Computed values

- wolframite-type MnMoO₄: a Pourbaix diagram (r²SCAN+U, with tabulated energies of ions and oxides) largest share of its atoms other than O and H that dissolve or leave as gas at pH 0 from 1.23 to 1.8 V 100 %, volume of the solids with oxygen that it turns into where it is least stable at pH 0 from 1.23 to 1.8 V, over its own 0.0, largest driving force to decompose in water at pH 0 from 1.23 to 1.8 V 0.39 eV per atom
- MnMoTeO6 (P21212): a Pourbaix diagram (r²SCAN+rVV10, with tabulated energies of ions and oxides) largest share of its atoms other than O and H that dissolve or leave as gas at pH 0 from 1.23 to 1.8 V 100 %, volume of the solids with oxygen that it turns into where it is least stable at pH 0 from 1.23 to 1.8 V, over its own 0.0, largest driving force to decompose in water at pH 0 from 1.23 to 1.8 V 0.50 eV per atom